DFT results

crystal  symmetry  case  functional  result  lab value
AgGaS2  P3m1  on the lattice of AgAlS2  B3LYP  calculated bandgap energy 2.0 eV  unstrained AgGaS2 (I-42d): band gap 2.64 eV (300 K, direct, absorption)
Eu(SCN)2  C2/c  -  r2SCAN meta-GGA  K$_0$ 29 GPa  -
BaCaAuSb  No. 216  -  TM  average volume per atom 30 Å3/atom  -
NaAsS2  P21/c  -  optB86b-vdW  calculated bandgap energy 1.2 eV  band gap 2.23 eV
Ra$_2$LuNbO$_6$  No. 225  -  r2SCAN shifted to the HSE06 gap  threshold energy for direct absorption of 10 per micrometer 4.71 eV; α$_{direct}$ at λ = 589 nm 0.00 per μm; η$_{max}$ of an ideal 0.5 μm thick solar cell (direct transitions only) 0.0 %  -
La7Pt2S2  Imm2  -  r2SCAN meta-GGA  average volume per atom 29 Å3/atom  -
ordered CdS$_{0.5}$Se$_{0.5}$  No. 160  biaxial ε$_∥$ = +1.5%, (0001) plane  r2SCAN meta-GGA  E$_{strain}$ 3.062 meV per atom; average in-plane stress (σ$_{xx}$ + σ$_{yy}$)/2 (tensile > 0) 1.347 GPa  -
MgCdHg$_4$Te$_6$  No. 156  -  r2SCAN meta-GGA  a-axis length 4.640 Å; c 22.64 Å; ρ 6.707 g cm⁻³; mean nearest-neighbour (NN) spacing 2.833 Å; minimum first-shell distance around Te 2.806 Å; longest center-to-vertex distance in the Te coordination polyhedron 2.862 Å  -